First-principles data

GaBP2 in R3m by DFT (PBE) → m_e* 0.32 mₑ
CsIn2F7 in #65, substitutional tin impurity at the indium site (SnIn) by the study of a defect in HSE06 (on r²SCAN's structures) → E_A − E_VBM of the defect (HSE06) 5.18 eV
CaAg6O8 in #225 by r2SCAN meta-GGA → net spin moment 0.00 Bohr magnetons per atom
HfZrSn2S8 in #6, two-dimensional crystal, 1L by PET-OMat-S+D3(BJ) (machine-learned potential) → energy of cleavage 0.35 J/m2
Sr2TaMoO6 in #12 by r2SCAN meta-GGA → maximum local moment m_max 1.49 μB, magnetization 0.00 T, FM stabilisation energy against the most favourable competing order -103 meV per magnetic atom
LiCoTaSe4 in R3m by isotropic Eliashberg theory in PBEsol → T_c (isotropic Migdal–Eliashberg) 7.2 K
HgTh2N2Se2 in P42/nmc by HSE06 hybrid DFT → formation energy per atom -1.56 eV per atom
RbReO3 in #221 by isotropic Eliashberg theory in PBEsol → T_c (isotropic Migdal–Eliashberg) 0.0 K
ThAuSi in P-6m2 by r2SCAN meta-GGA → formation energy per atom -0.85 eV per atom
K2Ti6O12S in #12 by r²SCAN+rVV10 → modulus of rigidity 48 GPa, tensile modulus 126 GPa
magnesium plumbide (Mg2Pb) in #225 by r2SCAN meta-GGA → density 5.34 g/cm3, formation energy ΔE_cp relative to the most competing phases -50 meV atom⁻¹, cohesive energy (E_coh) 2.25 eV per atom; vs experiment: density = 5.1 g/cm³ (antifluorite)
Yb3Pd4Ge4 in #71 by DFT (PBE) → B_0 97 GPa
Y3In in #221 by DFT (PBE) → formation energy per atom -0.28 eV per atom
B2 nickel monoaluminide by RPBE → average DOS within approximately ±0.2 eV of the Fermi level 0.441 states/eV per atom, Fermi velocity averaged over the Fermi surface 6.702 10⁵ m/s, G_H 69.87 GPa, VRH-averaged elastic modulus E 181.8 GPa, elastic stiffness coefficient c11 195.0 GPa, elastic stiffness coefficient c12 131.0 GPa; vs experiment: shear modulus = 71.5 GPa (B2, 298 K), Young's modulus = 188 GPa (B2, polycrystal, 298 K, stoichiometric), C11 = 212 GPa (B2, single crystal, 298 K), C12 = 143.2 GPa (single crystal)
RbSc2Cl6 in #227, non-spin-polarized by r2SCAN meta-GGA → formation energy per atom -2.25 eV per atom
Cd2STe in #115 by PBEsol on HSE06 bands with spin–orbit coupling → hole mobility in the ab plane at 300 K 142.1 cm² V⁻¹ s⁻¹, c-axis hole mobility at 300 K 57.95 cm² V⁻¹ s⁻¹, μ_p (∥ strained plane, avg., 300 K) 142.1 cm² V⁻¹ s⁻¹, out-of-plane hole mobility at 300 K (normal to the strain plane) 57.95 cm² V⁻¹ s⁻¹
Ag2TiCl6 in #162 by r²SCAN+rVV10 → net spin moment 0.00 Bohr magnetons per atom
Zr3Nb5N2 in P4/nmm by r2SCAN meta-GGA → density 7.88 g/cm3, formation energy ΔE_cp relative to the most competing phases 34 meV atom⁻¹, cohesive energy (E_coh) 6.65 eV per atom, total DOS at the Fermi energy 1.01 per eV per atom
Co7Pt in #164 by r2SCAN meta-GGA → density 11.08 g/cm3, formation energy ΔE_cp relative to the most competing phases 43 meV atom⁻¹, cohesive energy (E_coh) 4.86 eV per atom, total DOS at the Fermi energy 0.74 per eV per atom
graphite (carbon) in #194, ε_biax = +1% in the (0001) plane, all other strains zero by optB88-vdW → strain-induced change in total energy 6.280 meV atom⁻¹, mean in-plane normal stress in the tension-positive convention 11.77 GPa
LaNiZnSi2 in I-4m2 by r2SCAN meta-GGA → net spin moment 0.00 Bohr magnetons per atom
alpha-titanium by DFT (PBEsol) → softest optical mode frequency at q = 0 (negative if unstable) 127.8 cm⁻¹, phonon-limited basal-plane resistivity at 300 K 52.80 μΩ·cm, phonon resistivity ρ_ph parallel to c at T = 300 K 50.66 μΩ·cm, λ_ep 0.653, mean free path l_e of conduction electrons at 300 K 2.524 nm; vs experiment: resistivity = 45.35 μΩ cm (α, hexagonal close-packed, single crystal, in the basal plane, 298 K), resistivity = 48 μΩ cm (single crystal, along c, 273 K), electron–phonon coupling constant = 0.38 (empirical, from tunnelling, Tc and specific heat)
potassium hexabromoosmate (K2OsBr6) in #225 by WC → computed band gap E_g 0.00 eV
Mg3SSe2 in P3m1, -1% uniaxial strain along [11-20] by SevenNet-l3i5 (machine-learned potential) → average volume per atom 25.5 Å^3/atom
Hf5Se2S13 in #11 by r2SCAN meta-GGA → m_e* 0.37 mₑ
kalsilite (KAlSiO4) in #173 by HSE06 hybrid DFT → net spin moment 0.00 Bohr magnetons per atom
silver copper sulfide (AgCuS) in #63 by r2SCAN meta-GGA → average volume per atom 18.3 Å^3/atom; vs experiment: volume = 18.00 Å³/atom (diffraction)
AlB2-type VB2 in P6/mmm, at 5 GPa by DFT-LDA → average DOS within approximately ±0.2 eV of the Fermi level 0.375 states/eV per atom, Fermi velocity averaged over the Fermi surface 5.262 10⁵ m/s
K3GaAs2 in Ibam by HSE06 hybrid DFT → computed band gap E_g 1.26 eV
SrNb2V2O11 in R-3m by HSE06 hybrid DFT → computed band gap E_g 3.58 eV; vs experiment: SrNb2V2O11 (Cm): band gap = 2.01 eV (powder, UV-vis diffuse reflectance)
RhPSe in #198 by r2SCAN meta-GGA → density 7.15 g/cm3, formation energy ΔE_cp relative to the most competing phases 20 meV atom⁻¹, cohesive energy (E_coh) 4.52 eV per atom; vs experiment: density = 7.26 g/cm³ (pyrite type, 298 K, ordered, X-ray density)
LuHfNbO6 in #149 by r2SCAN meta-GGA → computed band gap E_g 3.96 eV